MVS predicts that MoO3 in Cmcm has a calculated minimum direct band gap of 1.335 eV. In experiments on MoO3 (orthorhombic alpha-MoO3, Pnma), the smallest direct gap is 3.2 eV (nanostructure, diffuse reflectance spectroscopy).

DFT-r2SCAN predicts that tetragonal Ca11Si4O18S in I4/mmm, No. 139 has a hole effective mass along c of 0.51 m₀.

DFT-r2SCAN gives monoclinic CaZn2Ga4 in C2/m, No. 12 an absolute value of eQV_zz/h at the zinc nucleus of 18.0 MHz, a highest pure quadrupole resonance frequency of zinc of 5.22 MHz, an electric field gradient Vzz at Ga of 7.63 ×10²¹ V/m², an asymmetry parameter η of the Ga EFG tensor of 0.14, an absolute value of eQV_zz/h at the gallium nucleus of 31.5 MHz and a highest pure quadrupole resonance frequency of gallium of 15.8 MHz.

N12 predicts that orthorhombic Ta5Ga6 in Cmmm, No. 65 (at 5 GPa) has an electronic DOS in a window of about ±0.4 eV centered on the Fermi energy of 0.443 states/eV per atom.

DFT-r2SCAN predicts that monoclinic Sc2Ta2C3 in C2/m, No. 12 has a G of 132 GPa and a modulus of elasticity of 316 GPa.

DFT-r2SCAN predicts that cubic Ir3Ga in Pm-3m, No. 221 has a total magnetic moment per atom of 0.0 μB per atom.

DFT-r2SCAN gives trigonal MoRuIrO6 in P3m1, No. 156 an electronic DOS in a window of about ±0.2 eV centered on the Fermi energy of 0.252 states/eV per atom, a spin polarization P close to the Fermi level of 7.83 % and a maximum local spin moment of 1.739 Bohr magnetons.

DFT-r2SCAN predicts that a Sb-on-Se substitution (6-fold site) in orthorhombic BaMnZnSe3 in Cmcm, No. 63 (1 in 18) (remark: not the ground state) has a net spin magnetisation per cell of 29 Bohr magnetons and a maximum local spin moment of 4.598 Bohr magnetons.

DFT-r2SCAN predicts that Ag4ScSn3Te8 in R-3m has a formation energy per atom of -0.4 eV/atom.

r2SCAN+U predicts that triclinic CaLa2FeO6 in P-1, No. 2 has a max. phonon frequency of 680 cm-1, an average phonon frequency of 318 cm-1, a ΘD from the first moment of the phonon DOS of 609 K, a largest gap in the phonon spectrum of 11 cm-1, a ZPE of 59.1 meV/atom and a specific heat at constant volume at 298 K of 0.426 kJ/(kg K).

DFT-r2SCAN predicts that Sc2Rh3Zn2 in C2/m has a real permittivity ε′ at 633 nm of -3.0 and an optical dielectric constant (imaginary part, 633 nm) of 18.

r2SCAN+rVV10 predicts that tetragonal AgCuIn2Te4 in I-42m, No. 121 has a one-dimensional r.m.s. amplitude of vibration of silver atoms at 0 K of 0.053 Å, a one-dimensional r.m.s. amplitude of vibration of copper atoms at 0 K of 0.054 Å, a one-dimensional r.m.s. amplitude of vibration of indium atoms at 0 K of 0.044 Å and a one-dimensional r.m.s. amplitude of vibration of tellurium atoms at 0 K of 0.041 Å.